Task: estimate the DFT-HSE06 result for a Te-on-Cd antisite defect in ordered Mg0.5Cd0.5Te (R3m, no. 160).
Answer: (2+/+) level relative to the valence band maximum 0.28 eV, (2+/+) level's depth below the conduction band minimum 1.94 eV, (+/0) level relative to the valence band maximum 0.58 eV, (+/0) level's depth below the conduction band minimum 1.64 eV, (0/2−) level relative to the valence band maximum 1.59 eV and (0/2−) level's depth below the conduction band minimum 0.63 eV

Q: What does r2SCAN+U give for Cu3YBa2O6F (Pmmm, no. 47)?
A: The energy above the convex hull is 64 meV atom⁻¹ and the crystal density is 6.23 g/cc.

Q: What does DFT-r2SCAN give for Pt3O4 (Pm-3n) (remark: metallic, and in good metals electrons carry most of the heat)?
A: The Pugh's ratio B/G is 3.84, the longitudinal speed of sound is 5.12 km/s, the transverse speed of sound is 2.25 km/s, the average acoustic velocity is 2.54 km/s, the Debye temperature TD is 326 K and the κ_min is 0.99 W m⁻¹ K⁻¹.

Q: What does r2SCAN+rVV10 give for Sn2(OH)2Cl6·5H2O (C2/c, no. 15)?
A: The conduction-band density-of-states effective mass is 0.76 m_0, the effective density of states at the conduction band edge at 300 K is 1.7e+19 cm⁻³, the energy separation to the next conduction band is 0.07 eV, the mh* is 8.1 m_0, the density of states effective mass of holes is 11 m_0 and the effective density of states at the valence band edge at 300 K is 9e+20 cm⁻³.

Task: estimate the r2SCAN+rVV10 with HSE06 band edges result for a W-on-Ta substitution in TaI2Cl3 (P-1, no. 2).
Answer: zero-phonon energy for electron capture at a centre of charge +1 1.68 eV, reorganization energy for electron capture by the q = +1 defect 0.25 eV, mean phonon energy Eph for capture of an electron by the +1 charge state 25 meV, Huang–Rhys factor S (lower bound, electron capture, q = +1) 9.9, classical ΔEb for nonradiative electron capture at charge +1 2.10 eV and Eem (radiative e⁻ capture, initial charge +1) 1.44 eV

Q: What does r2SCAN+rVV10 give for PdKCsS2 (Imm2, no. 44)?
A: The minimum Pd–S interatomic distance is 2.39 angstrom, the minimum Cs–S interatomic distance is 3.37 angstrom and the minimum K–S interatomic distance is 3.38 angstrom.

Q: What does r2SCAN+rVV10 give for the (110) surface of Bi4Sc5Te (I4/m, no. 87) (outermost layer ScBi, subsurface ScBi, ScBi and ScBi)?
A: The work function is 4.04 eV.

Q: What does r2SCAN+rVV10 give for LaRb3P2S8 (P2_1, no. 4)?
A: The Rb 4p PDOS per atom integrated over occupied states is 6.0, the occupied Rb 4p band center relative to the valence band maximum is -10.23 eV, the La 5d PDOS per atom integrated over occupied states is 1.7, the La 4f PDOS per atom integrated over occupied states is 0.2, the occupied La 4f band center relative to the valence band maximum is -1.48 eV and the P 3p PDOS per atom integrated over occupied states is 2.8.

Task: estimate the r2SCAN shifted to the HSE06 gap result for SrMo2O12P2 (P2_1/c, no. 14).
Answer: refractive index n at 589 nm for polarisation normal to (100) 1.87, refractive index at 589 nm for light polarized along c 1.96 and real part of the refractive index for E ∥ b at 589 nm 1.99

Task: estimate the a hybrid's calculation of manganese's light (HSE06 ΔSCF on r2SCAN+U's structure, scaled to measurement) result for MgCd2S3 (Cmc21).
Answer: Eem(Mn²⁺) 2.209 eV

Task: estimate the r2SCAN+rVV10 result for FeNi2Te6 (C2/m, no. 12).
Answer: Vzz(Ni) 1.35 ×10²¹ V/m², electric field gradient asymmetry η at the nickel nucleus 0.31, magnitude of the Ni quadrupole coupling constant 5.30 MHz, highest-frequency Ni NQR line 2.69 MHz, Vzz(Fe) -9.89 ×10²¹ V/m² and electric field gradient asymmetry η at the iron nucleus 0.32

Task: estimate the r2SCAN+U+rVV10 result for Fe2(NH3)10OCl4·8NH3 (P-1).
Answer: Fe 3d PDOS per atom integrated over occupied states 5.7, occupied Fe 3d band center relative to the valence band maximum -5.08 eV, O 2p PDOS per atom integrated over occupied states 5.1, occupied O 2p band center relative to the valence band maximum -1.62 eV, N 2p PDOS per atom integrated over occupied states 4.4 and occupied N 2p band center relative to the valence band maximum -4.61 eV

Experiment gives CaSiO3 (wollastonite, P-1) a thermal conductivity of 4.03 W/(m K) (polycrystal, 298 K) and a thermal conductivity of 4.04 W/(m K) (298 K).
Task: estimate the DFT-r2SCAN result for parawollastonite (CaSiO3) (P2_1/c, no. 14) (at 300 K).
Answer: κph ∥ a 4.1 W m⁻¹ K⁻¹, κ_lat (b axis) 5.8 W m⁻¹ K⁻¹ and κL,c 3.6 W m⁻¹ K⁻¹

Task: estimate the DFT-r2SCAN result for ZrSi4C5 (I-4, no. 82) (on the lattice of TiSi4C5).
Answer: frequency of the lowest Γ-point optical mode (negative values denote imaginary frequencies) 239.1 cm^-1

Task: estimate the r2SCAN with HSE06 band edges result for the H interstitial in Al2GaCu3Se6 (C2, no. 5).
Answer: (+/−) level relative to the valence band maximum 0.99 eV and (+/−) level's depth below the conduction band minimum 0.93 eV

Q: What does DFT-PBEsol give for TaTiO4 (P2/c, no. 13)?
A: The total magnetic moment per atom is 0.16 μ_B/atom.